formula; space group; case; experiment; method; remark; result
RbInBr6; No. 1; -; -; mBEEF; -; formation energy from the elements -1.12 eV atom⁻¹
Ba2Pd4Zn3Sn; P-4m2; -; -; r2SCAN; -; "imaginary part of the interband dielectric function at 3 eV 6.7; imaginary part of the interband dielectric function at 5 eV 4.1"
FeAl6(0 0 1) surface; No. 63; terminated by 2 Al, with Al beneath; -; r2SCAN; -; work function 4.59 eV
La2Ir3Ge5(0 1 0) surface; No. 72; Ge-terminated, with Ir beneath; -; r2SCAN; -; surface formation energy 1.07 J/m^2
Pd3B/AlSb (001); -; -; -; r2SCAN with HSE06 band edges; this method failed its lab check; "φ_Bn 1.02 eV; φ_Bp 0.56 eV"
rock-salt NpBi; -; -; -; r2SCAN+rVV10; -; "electron occupation of the 6d subshell per neptunium atom 2.1; electron occupation of the 5f subshell per neptunium atom 4.1; normalized first moment of the occupied Np 5f projected density of states about E_F -1.17 eV; electron occupation of the 6s subshell per bismuth atom 1.5; normalized first moment of the occupied Bi 6s projected density of states about E_F -10.73 eV; electron occupation of the 6p subshell per bismuth atom 3.6"
amorphous N57.14Si42.86; -; Tl replacing Si; -; HSE06; "this method missed its lab check in oxides; a learned potential made the glass"; "standard deviation over sites of the vertical charge transition level above the VBM, charge -2 to -1 0.76 eV; standard deviation over sites of the vertical charge transition level above the VBM, charge -2 to -3 0.82 eV; standard deviation over sites of the vertical charge transition level above the VBM, charge -3 to -2 0.60 eV"
bytízite (Cu3SbSe3); -; -; volume 20.70 Å³/atom (diffraction); PBE; -; volume per atom 21.3 A^3/atom
Mg8Rh4B; No. 227; -; -; r2SCAN; -; "mean linear CTE at room temperature 11.0 ppm/K; mean α_L (300–1000 K) 12.0 ppm/K; direction-averaged linear thermal expansivity at room temperature from a full quasi-harmonic calculation 11.6 ppm/K; electronic part of the thermal expansion 0.1 ppm/K; thermodynamic Gruneisen parameter (300 K) 1.22; (∂P/∂T)_V at room temperature 2.7 MPa/K"
Tb4PtGa12(1 1 0) surface; No. 229; terminated by a half layer of Ga, with 2 Ga and Tb2Ga2 beneath; -; r2SCAN; -; work function 4.23 eV
Ca3Ge2P4; No. 14; S replacing P, site 4e at 0.0 0.56 0.75, in the growth that favours it most; -; r2SCAN with HSE06 band edges; further charges may be stable; "defect formation energy ΔH_D,q (q = +1, E_F = E_V) 0.19 eV; defect formation energy ΔH_D,q (q = -1, E_F = E_V) 2.69 eV"
PbSnSSe; No. 10; Ga replacing Pb (next to 4 S and 2 Se), 1 in 8; -; HSE06; doubtful: the cells may differ in a second way, such as a distortion that only some of them made, so their differences needn't come from the stated change; ΔE_sub 0.70 eV
Mg7CdAl16Ge8N32; No. 121; -; -; r2SCANh; -; formation energy from the elements -1.12 eV atom⁻¹
KNa2Au3SbP; No. 160; -; -; PBEsol; -; lowest q = 0 optical phonon frequency ν_opt (minus sign if imaginary) 43.06 cm-1
InAl3Sb2As2; Cm; +0.8% biaxial strain in the (010) plane; -; PBEsol; -; "strain energy 1.186 meV/atom; mean in-plane normal stress in the tension-positive convention 0.887 GPa"
YScCuAg; No. 216; -; -; HSE06; -; "density of states within about 0.2 eV of the Fermi energy 0.509 states/eV per atom; mean Fermi velocity ⟨v_F⟩ 5.870 10⁵ m/s"